Calculated properties

NbRbO₃ in Fd-3m
functional: hybrid DFT (HSE06)
calculated min. direct gap: 4.78 eV

AuPd₃Mg₂ in P2₁/m
functional: DFT (r2SCAN)
volume: 16 Å³/atom

RuNiLa₂ in Amm2, ruthenium-99 Mössbauer spectra
functional: DFT (r2SCAN)
Ru isomer shift δ (vs. Ru metal): 0.06 mm/s
Mössbauer quadrupole coupling of ruthenium: 0.28 mm/s
EFG V_zz (Ru): 3.67 ×10²¹ V/m²
Ru-site field-gradient asymmetry parameter: 0.54

Ta₂CrF₁₂ in P-1
functional: r2SCAN+U+rVV10
ΔE_f: -3.3 eV atom⁻¹

Cu₂La₂Ba₄O₉ in P-4n2
functional: DFT (r2SCAN)
ΔE_f: -2.6 eV atom⁻¹

KSb₂PO₁₂S₂ in P-1, (011) surface, outermost layer K, subsurface O
functional: DFT (r2SCAN)
direction-averaged surface stress (tensile positive): -0.4 N/m

Ta2IrO6 in P-3m1
functional: DFT-LDA
volume: 10 Å³/atom

CoFeMn₂Ba₂P₄ in C222
functional: DFT (r2SCAN)
D(E) averaged from about 0.2 eV below to about 0.2 eV above E_F: 0.675 states/eV per atom

(H3O)NO3 in Pna21
functional: r2SCAN+rVV10
Pugh's ratio B/G: 1.77
speed of sound (longitudinal): 3.97 km s⁻¹
transverse acoustic velocity: 2.26 km s⁻¹
average sound speed v_avg: 2.51 km s⁻¹
T_D: 364 K
minimum lattice thermal conductivity: 1.1 W/(m·K)

cubic TaN(100)/cubic MgSe₂(100)
functional: r2SCAN+rVV10 with HSE06 band edges
remark: this method failed a lab check: a barrier's change between two metals on one substrate
n-type Schottky barrier: 1.75 eV
p-type Schottky barrier: 0.91 eV

C₆H₆AgNO₄ in P2₁/c
functional: r2SCAN+rVV10
B_0: 27 GPa

SbAs₃Se₆ in P2₁/m, Sb_As center, Wyck. 2e, frac. coords 0.91 0.25 0.15, defect's lowest-energy growth limit
functional: r2SCAN+rVV10 with HSE06 band edges
defect formation energy with E_F halfway between the VBM and CBM: -0.01 eV

Ru₂Si/diamond(111) Schottky contact
functional: r2SCAN with HSE06 band edges
remark: this method failed its lab check
n-type Schottky barrier: 4.27 eV
p-type Schottky barrier: 1.02 eV

BaGaAlO4 in C2, holes
functional: r2SCAN with spin–orbit coupling
900 K Seebeck coefficient when doped to 1e+18 carriers per cubic centimeter: 816 μV/K
900 K Seebeck coefficient when doped to 1e+19 carriers per cubic centimeter: 618 μV/K
900 K Seebeck coefficient when doped to 1e+20 carriers per cubic centimeter: 420 μV/K
900 K Seebeck coefficient when doped to 1e+21 carriers per cubic centimeter: 225 μV/K

RuOsMg₂O₈ in P2
functional: DFT (PBEsol)
remark: doubtful
ΔE_f: -1.6 eV atom⁻¹

h-MgO in P63/mmc, electrons
functional: r2SCAN with spin–orbit coupling
peak relaxation-time-normalized power factor at 300 K: 2.5 ×10¹⁰ W/(m K² s)
peak relaxation-time-normalized power factor at 600 K: 7.1 ×10¹⁰ W/(m K² s)
peak relaxation-time-normalized power factor at 900 K: 13 ×10¹⁰ W/(m K² s)

SrNi2V2O8 in R-3
functional: r2SCAN+U
conduction-band effective mass parallel to the ab plane: 4.2 mₑ
effective electron mass in the c direction: 24 mₑ

Pt₅Pd₄Mo in P4/mmm
functional: DFT (r2SCAN)
L*: 88
a* value: 0.00
b*: 3
CIELAB chroma: 3

Mg30AlVO32 in P4/mmm
functional: r2SCAN+U
site-resolved magnetic moment (V): 2.23 Bohr magnetons

Ba2Ag2SbP in P-6m2
functional: r2SCAN with spin–orbit coupling
remark: The undoped crystal's own electrons and holes change the coefficient by 10 μV/K or more up to 10¹⁸ per cm³ at 300 K, up to 10¹⁹ at 600 K and up to 10²⁰ at 900 K, and the second set's often at heavier doping and lower temperature too. Those values hang on the gap, and on giving electrons and holes the same relaxation time. r2SCAN usually makes a gap too narrow. HSE06 gives these bands a gap of 0.38 eV
undoped electrical conductivity over relaxation time at 300 K: 0.18 ×10¹⁸ per Ω m s
undoped electrical conductivity over relaxation time at 600 K: 1.5 ×10¹⁸ per Ω m s
undoped electrical conductivity over relaxation time at 900 K: 4.1 ×10¹⁸ per Ω m s

BeP₂O₆ in P2₁/c, 300 K
functional: DFT (r2SCAN)
50% thermal conductivity accumulation frequency: 86 cm^-1
90% thermal conductivity accumulation frequency: 400 cm^-1

Rh₅NiCe₂B₂ in I4/mmm
functional: MACE-MPA-0 (machine-learned potential)
shear modulus (VRH average): 51.92 GPa
isotropic Young's modulus in the Voigt–Reuss–Hill (VRH) scheme: 142.1 GPa
single-crystal elastic constant C11: 252.1 GPa
single-crystal elastic constant C12: 167.2 GPa
single-crystal elastic constant C13: 123.3 GPa
single-crystal elastic constant C33: 286.4 GPa

La4S2TeSeH4 in C2/m, -0.75% biaxial strain in the (010) plane
functional: DFT (r2SCAN)
unit-cell edge length a: 17.48 angstrom
unit-cell edge length b: 4.138 angstrom
unit-cell parameter c: 7.096 angstrom
crystal density: 5.876 g cm⁻³
average nearest-neighbor distance: 2.599 angstrom
shortest center-to-vertex distance in the S coordination polyhedron: 2.982 angstrom

In₂Au₂Mg₂Ca in R-3m
functional: DFT (r2SCAN)
spectral extent of optical hyperbolicity: 0.00 eV
average interband ε₂ between 800 and 2500 nm: 33

MoZrN in P4/nmm
functional: DFT (r2SCAN)
volume: 13 Å³/atom

RhSi in Pnma
functional: DFT (r2SCAN)
ΔE_f: -0.8 eV atom⁻¹
experiment: RhSi (P213): formation enthalpy = -122.17 kJ/mol

Fe₈Ta₃Hf in R3m
functional: DFT (r2SCAN)
g(E_F): 0.86 per eV per atom

C₁₀H₉N in P2₁/c
functional: r2SCAN+rVV10
closest C–H contact distance: 1.08 angstrom
closest C–N contact distance: 1.31 angstrom
shortest C–C distance: 1.37 angstrom

fcc In
functional: r2SCAN+rVV10
calculated VBM–CBM gap: 0.0 eV
experiment: In (I4/mmm): band gap = 0 eV (a metal, no gap)

Cs₂TeI₄Br₂ in I4/mmm
functional: r2SCAN+rVV10
cesium 5p occupation number per atom: 6.0
VBM-referenced center of mass of the occupied Cs 5p partial DOS: -7.38 eV
tellurium 5s occupation number per atom: 2.0
VBM-referenced center of mass of the occupied Te 5s partial DOS: -11.18 eV
tellurium 5p occupation number per atom: 3.1
iodine 5p occupation number per atom: 5.4

AlAgO₂ in I-42d
functional: DFT (r2SCAN)
energy above the ground-state hull: 84 meV per atom
cohesive energy per atom: 5.13 eV atom⁻¹
crystal density: 5.48 g cm⁻³

Sn₆SiO₈ in I-4m2
functional: hybrid DFT (HSE06)
calculated widest band gap in the vicinity of the Fermi level: 2.250 eV
calculated ε(lowest unoccupied) − ε(highest occupied): 2.250 eV